DFT results

Formula	Symmetry	System	Method	V/N [Å^3/atom]	expt.
Mn4Fe3Ni	P4/mmm	-	MACE-MPA-0 (machine-learned potential)	11.6	-
Zr6MnIr5	Cmmm, No. 65	-	r²SCAN	17.8	-
CuSi3	Cmmm, No. 65	-	r²SCAN	17.6	-
HfSi5N8	I-4, No. 82	under biaxial strain of +3% in the (001) plane	GFN1-xTB (tight binding)	11.3	-
C8H7I2NS2	Pna21	-	r²SCAN+rVV10	14.5	-
Nb3Si(PO4)6	R3, No. 146	-	r²SCAN	13.5	-
C38H40Cl6N6O2S2	P-1, No. 2	at a pressure of 1 GPa	rVV10	9.9	C38H40Cl6N6O2S2 (P-1) at ambient pressure: volume = 11.05 Å³/atom (173 K, diffraction)
Zr6C3N2	C2/m, No. 12	-	r²SCAN	13.9	-